Computed values

compound & space group & system & functional & calculated band gap [eV] & experimental value \\
\hline
rock-salt CaS & Fm-3m & -1.2% uniaxial strain along [001] & PBEsol & 2.12 & unstrained CaS (Fm-3m): band gap = 4.43 eV (roughly, an indirect gap between Γ and X, at an unstated temperature) \\
AlGa$_{2}$N$_{3}$ & P3m1 & - & PBE0@PBE & 4.29 & AlGa2N3 (alloy, P63mc): band gap = 4.09 eV (film, photoluminescence peak) \\
O$_{3}$SnZr & Pnma & - & G0W0 with spin-orbit coupling & 3.71 & - \\
BrClGd & R3m & - & r²SCAN+rVV10 & 0.63 & - \\
A-lanthanum sesquioxide & - & under biaxial strain of -1.2% in the (0001) plane & PBEsol & 3.81 & unstrained La2O3 (P-3m1): band gap = 5.4 eV (single crystal, optical absorption edge) \\
Cd$_{7}$Cl$_{2}$Se$_{6}$ & Pm & - & HSE06 & 1.72 & - \\
TlV3O8 & P21/m & - & DD-r²SCANH with spin-orbit coupling & 3.42 & - \\
BeO$_{4}$PbSi & Cc & - & HSE06 & 5.40 & - \\
CuF$_{4}$K & Cmcm & - & HSE06 & 3.33 & - \\
La$_{2}$MnO$_{6}$Pt & R$\bar{3}$ & - & HSE06 & 2.47 & - \\
thallium thiogallate & I4/mcm & - & HSE06 & 1.33 & TlGaS2 (C2/c): band gap = 2.45 eV (direct) \\
Cl$_{6}$I$_{2}$Sn & Cm & - & HSE06 & 2.84 & - \\
O$_{5}$SbTa & Cmcm & - & SCAN & 1.19 & - \\
Li$_{2}$S$_{4}$SiSr & I$\bar{4}$2m & - & r²SCAN+rVV10 & 3.13 & band gap = 3.94 eV (tetragonal) \\
silver(I) tricyanomethanide & R$\bar{3}$c & - & DD-r²SCANH with spin-orbit coupling & 5.12 & - \\
NaNbS$_{2}$ & P6$_{3}$/mmc & -1% uniaxial deformation along [0001] & PBE0@PBE & 1.66 & - \\
C$_{2}$CaNa$_{2}$O$_{6}$ & P1 & - & HSE06 & 6.23 & - \\
F$_{6}$O$_{2}$TiW & Amm2 & - & HSE06 & 4.36 & - \\
Na2VTeO6 & Ima2 & - & HSE06 & 3.13 & - \\
IrSBr & Pmmn & - & optB86b-vdW & 0.00 & - \\
CaCd$_{2}$P$_{2}$ & P$\bar{3}$m1 & - & HSE06 & 1.65 & band gap = 1.58 eV (powder, photoluminescence) \\
rock-salt caesium bromide & - & - & HSE06@PBE & 5.56 & CsBr (Pm-3m): band gap = 7.3 eV \\
BaCrS2 & P4/nmm & - & HSE06 & 1.14 & - \\
Cl$_{6}$InNb & P312 & - & HSE06 & 1.10 & - \\